When zinc disulfide [Pa-3] is calculated with HSE06, the calculated smallest direct gap is 2.934 eV.
When Sr2YCu2FeO7 [Ima2] is calculated with r2SCAN+U, the elastic stiffness C11 is 189 GPa, the elastic stiffness C12 is 75.6 GPa, the elastic stiffness C13 is 70.4 GPa, the elastic stiffness C22 is 236 GPa, the elastic stiffness C23 is 85.0 GPa and the elastic stiffness C33 is 260 GPa.
When Sn replacing Bi in NdBi2O4I [P4/mmm] (at the allowed chemical potentials that minimize its formation energy) is calculated with r2SCAN with HSE06 band edges, the defect formation energy ΔH_D,q (q = +1, E_F = E_V) is 0.79 eV, the defect formation energy ΔH_D,q (q = 0, E_F = E_V) is 1.77 eV and the defect formation energy ΔH_D,q (q = -1, E_F = E_V) is 3.04 eV.
When cubic antiperovskite Ca3PN(100) deposited on cubic BaSnO3(100) is calculated with r2SCAN+rVV10, the work of separation is 2.33 J/m², the minimum distance across the interface d_min is 2.00 angstrom and the interface dipole potential is -0.979 eV.
We ran r²SCAN on TbTaO4 [C2/c] (at 300 K) and found that its lattice thermal conductivity along the a axis within a single 100 nm grain is 4.9 W/m·K, its b-axis κ_ph within one 100 nm crystallite is 3.0 W/m·K and its lattice thermal conductivity along the c axis within a single 100 nm grain is 4.8 W/m·K.
We ran r²SCAN on Ba2CuTi2F14 [C2/c] and found that its energy above the convex hull is 55 meV/atom, its atomization energy per atom is 5.14 eV per atom and its density is 4.22 g cm⁻³.
We ran HSE06+D3 on Mo3Se4Te2 [P3m1] (pressurized to 3 GPa) and found that its average volume per atom is 20.9 Å³ per atom.
We ran SevenNet-l3i5 (machine-learned potential) on InBiO4 [Cmmm] and found that its bulk modulus B is 125 GPa.
We ran r2SCAN+D3(BJ) on C7H4Cl2O [P21] ((001) in-plane biaxial strain of +1.5%) and found that its elastic strain energy is 0.269 meV/atom and its average in-plane stress (tensile positive) is 0.250 GPa.
We ran r2SCAN+D3(BJ) on a sheet of InGaS2 [P63mc] (2 layers) (remark: doubtful) and found that its hole effective mass (harmonic mean over directions) is 4.140 m_e.
When HgSb2 [P-3m1] is calculated with r²SCAN, the λ_e-ph is 0.78, the share of the total EPC constant due to the three lowest-frequency phonon branches is 56 %, the superconducting transition temperature is 2.4 K, the superconducting critical temperature T_c (anisotropic calculation) is 2.4 K, the superconducting transition temperature from the McMillan formula is 2.6 K and the superconducting transition temperature from the Allen–Dynes formula is 2.7 K.
We ran CAM-B3LYP+SOC on HfGe2SiO8 [C2/m] and found that its calculated largest gap near E_F is 7.599 eV and its calculated gap between the highest occupied and lowest unoccupied levels is 7.599 eV.
When Au2SeCl2 [P-1] is calculated with r2SCAN+SOC, the energy separation of the spin-split valence bands is 0.00 meV, the VB spin-splitting coefficient α is 0.00 eV Å, the spin splitting Δ_CB is 0.00 meV and the k-linear conduction-band spin-splitting coefficient is 0.00 eV Å.
When MgHfPt2 [Fm-3m] is calculated with r²SCAN, the Fermi-level DOS projected onto Hf 5d orbitals (per eV per Hf atom) is 0.67 and the Fermi-level DOS projected onto Pt 5d orbitals (per eV per Pt atom) is 0.28.
When Be2Ge2AsP3 [C2] (at 600 K) is calculated with r²SCAN, the median mean free path Λ of thermal energy carriers is 200 nm, the median v_g (heat carriers) is 3.4 km/s and the median phonon scattering time for heat-carrying modes is 50 ps.
When the (101) surface of MgZr5Zn4 [P4/mmm] (13.0 Å film) is calculated with r²SCAN, the N(E) within ~0.2 eV of E_F is 0.736 states/eV per atom.
We ran r²SCAN on Zr3Cu4Si6 [I4/mmm] and found that its DOS(E_F) is 0.21 per eV per atom.
We ran r2SCAN+rVV10 on CsAgBr2 [Cmcm] and found that its average volume per atom is 33.0 Å³ per atom. In experiments on it, the volume is 33.86 Å³/atom (diffraction).
We ran r²SCAN on Pd3PtAs2 [Cmc21] and found that its number of electrons in occupied 4p states per As atom is 3.4 and its E_F-referenced center of mass of the occupied As 4p partial DOS is -4.86 eV.
When Sc2CoRhGa4 [Amm2] is calculated with r²SCAN, the magnetic moment per atom is 0.00 μ_B/atom.
When TiNiRhCu [Pmmm] is calculated with r²SCAN, the L* value is 86, the redness (a*) is -2, the CIELAB yellow-blue coordinate b* is 2 and the colour coordinate C* (CIELAB) is 3.
We ran r²SCAN on BaAuZn2Ga [Imm2] and found that its mean atoms-in-molecules (AIM) charge on Ba is 1.28 e, its mean atoms-in-molecules (AIM) charge on Au is -0.91 e, its mean atoms-in-molecules (AIM) charge on Zn is -0.11 e and its mean atoms-in-molecules (AIM) charge on Ga is -0.14 e.
We ran r²SCAN on NaAl(CO3)(OH)2 [Imma] and found that its rms vibrational amplitude of sodium along a single axis at T = 298 K is 0.132 angstrom, its rms vibrational amplitude of aluminum along a single axis at T = 298 K is 0.085 angstrom, its rms vibrational amplitude of hydrogen along a single axis at T = 298 K is 0.146 angstrom, its rms vibrational amplitude of carbon along a single axis at T = 298 K is 0.090 angstrom and its rms vibrational amplitude of oxygen along a single axis at T = 298 K is 0.102 angstrom.
When a neutral Sn-on-Ag antisite in LaAg4Sn [F-43m] (pure-element reservoirs, 24-atom supercell) is calculated with OFR2 (remark: doubtful: it includes the strain energy of another functional's geometry), the E_form is 0.16 eV.
When Zr replacing Hf in Hf2V3Rh [R-3m] (1 in every 8 substituted) is calculated with PBEsol (remark: doubtful: the average over energy may be far from the value at the Fermi level itself, and can even change the other way), the N(E) within ~0.4 eV of E_F is 0.924 states/eV per atom.
We ran PET-OMat-S (machine-learned potential) on Ca2Rh3Ni [R-3m] and found that its shear modulus (VRH average) is 54.35 GPa, its modulus of elasticity (Hill average) is 140.7 GPa, its C11 is 199.6 GPa, its C12 is 89.49 GPa, its C13 is 66.14 GPa and its C33 is 187.7 GPa.
When TiAl3-type TaNi3 is calculated with r²SCAN, the energy below which phonons contribute half of the electrical resistivity at 77 K is 18 meV.
When CaZrGeO5 [P-1] is calculated with G0W0 with the Bethe-Salpeter equation (from r2SCAN), the calculated G0W0+BSE optical gap is 5.76 eV, the lowest direct exciton energy (G0W0+BSE) is 5.82 eV and the calculated exciton binding energy included in the optical gap is 0.68 eV.
We ran r2SCAN+U on BiMn2PtO8 [Cmmm] and found that its E_form is -1.34 eV per atom.
We ran r²SCAN on EuAuGe [Imm2] and found that its DOS(E_F) is 0.45 per eV per atom.
When LaMgIr [Pnma] is calculated with r²SCAN, the ε_2^inter(0.5 eV) is 69, the ε_2^inter(0.75 eV) is 41, the ε_2^inter(1 eV) is 34, the ε_2^inter(1.25 eV) is 30, the ε_2^inter(1.5 eV) is 22 and the ε_2^inter(2 eV) is 20.
When F replacing O in walstromite (BaCa2Si3O9) (lattice site 2i, frac. coords [0.4, 0.11, 0.23]) is calculated with r2SCAN with HSE06 band edges, the emission FWHM at room temperature for hole capture in charge state -1 is 0.83 eV.